PET-OMat-S (machine-learned potential) run on Mn2FePd9 (P-3m1) finished: cell volume per atom = 14.9 Å3/atom
r2SCAN+rVV10 run on Au2Br6Ce (C2/c) finished: cell volume per atom = 31.6 Å3/atom
r²SCAN run on As2CaGa2 (P63/mmc) finished: cell volume per atom = 22.9 Å3/atom
BEEF-vdW run on Co3In2Ni3 (R3m) finished: cell volume per atom = 13.5 Å3/atom
r²SCAN run on Ge2IrPd (Pmn21) finished: cell volume per atom = 15.8 Å3/atom
HSE06 run on SnGe5C2 (R3m) finished: cell volume per atom = 18.6 Å3/atom
HSE06 run on Al9Mo2Ru (P312) finished: cell volume per atom = 14.9 Å3/atom
HSE06 run on molybdenum diphosphide (MoP2) (Cmc21), -1% strain applied along the [100] axis finished: cell volume per atom = 14.3 Å3/atom
r2SCAN+U run on CoO14S2Te2Y2 (P-1) finished: cell volume per atom = 13.6 Å3/atom
SevenNet-l3i5 (machine-learned potential) run on RbMo3Se3 (P63/m) finished: cell volume per atom = 25.7 Å3/atom
r²SCAN run on ScGeBO5 (P21/c) finished: cell volume per atom = 10.3 Å3/atom
r2SCAN+rVV10 run on BaBi3Ir (Pmn21) finished: cell volume per atom = 30.0 Å3/atom
MACE-MPA-0 (machine-learned potential) run on Ba2Cl2PTl (P-6m2) finished: cell volume per atom = 36.1 Å3/atom
r²SCAN run on CaWO4 (I41/a) finished: cell volume per atom = 13.0 Å3/atom; vs experiment: volume = 13.03 Å³/atom (diffraction)
r2SCAN+rVV10 run on In2KSb2 (R-3m) finished: cell volume per atom = 35.2 Å3/atom
optPBE-vdW run on Ge2MoSi4Ti2 (C222) finished: cell volume per atom = 14.8 Å3/atom
SevenNet-0 (machine-learned potential) run on AsIn6P4Sb (C222) finished: cell volume per atom = 28.5 Å3/atom
r²SCAN run on FeHf2Ir (Fm-3m) finished: cell volume per atom = 16.7 Å3/atom
r²SCAN run on As3Ir4SnSr2 (P-4m2) finished: cell volume per atom = 19.4 Å3/atom
N12 run on Pb5Si3 (Amm2) finished: cell volume per atom = 32.1 Å3/atom
PBEsol run on V6GaSi (Pm-3) finished: cell volume per atom = 12.8 Å3/atom
HISS run on lanthanum orthoantimonate (LaSbO4) (I41/a) finished: cell volume per atom = 14.1 Å3/atom
vdW-DF-cx run on bismuth oxysulphide (Bi2O2S) (P-3m1) finished: cell volume per atom = 18.8 Å3/atom
r2SCAN-L run on Co2Ge2Ni (R3m), at 12 GPa finished: cell volume per atom = 11.3 Å3/atom